r2SCAN+rVV10 run on rubidium iron sulfide (Rb3FeS3) (Cmce) finished: minimum iron–sulfur bond distance d_min = 2.25 Å, minimum rubidium–sulfur bond distance d_min = 3.21 Å
rev-vdW-DF2 run on Sc3RuAg2 (P4/mmm), +1% uniaxial strain along [001] finished: atomic volume = 18.5 Å^3/atom
r2SCAN+U run on gamma-Fe2SiO4 (Fd-3m) finished: atomic volume = 10.0 Å^3/atom; vs experimental value: volume 9.98 Å³/atom (296 K, diffraction)
r2SCAN with HSE06 band edges run on AlAs(001)/Sr interface (remark: this method failed a lab check: a barrier's change between two contacts on one III–V crystal; this method failed a lab check: a barrier's change between two nitrides or other such compounds on Si or Ge) finished: n-type Schottky barrier = 0.53 eV, p-type Schottky barrier = 1.46 eV
r2SCAN+rVV10 run on potassium silver copper chloride (KAgCu2Cl4) (I222) finished: formation energy relative to the convex hull = 33 meV/atom, cohesive energy = 3.23 eV atom⁻¹, mass per unit volume = 3.70 g/cm^3
r2SCAN+U run on calcium lanthanum titanium oxide (CaLaTi2O6) (Pc) finished: atomic volume = 11.9 Å^3/atom
r2SCAN+rVV10 run on BaTa4S8 (P-1) finished: plasma frequency ωp = 2.30 eV, RMS Fermi velocity = 3.38 ×10⁵ m/s, bulk resistivity × electron mean free path = 32.4 ×10⁻¹⁶ Ω m², lowest Drude plasma frequency = 0.32 eV, Drude plasma energy (maximum over directions) = 3.08 eV, product of resistivity and electron mean free path along the most favourable axis = 18.5 ×10⁻¹⁶ Ω m²
r2SCAN+U run on Ni2CoP2O8 (P21), T = 600 K finished: phonon frequency below which 50% of the heat is carried = 67 cm⁻¹, phonon frequency below which 90% of the heat is carried = 153 cm⁻¹
r2SCAN+rVV10 run on SiO2(001) [P41212] deposited on SrGeO3(10-1) [C2/c] finished: shortest interatomic distance across the interface = 1.62 Å
r2SCAN shifted to the HSE06 gap run on thallium cadmium neptunium oxide (Tl2CdNp3O12) (C2/m) finished: refractive index for 589 nm light polarised at an angle of 14° to the a-axis = 2.08, b-axis refractive index at 589 nm = 2.14, n at 589 nm along the indicatrix axis 46° from the crystallographic c axis = 2.15
r2SCAN run on Rh2IrSe6 (C2/m) finished: atomic volume = 19.3 Å^3/atom
mTASK run on KTl2AlF6 (Fm-3m) finished: harmonic average of the effective mass of holes over crystal directions = 1.381 mₑ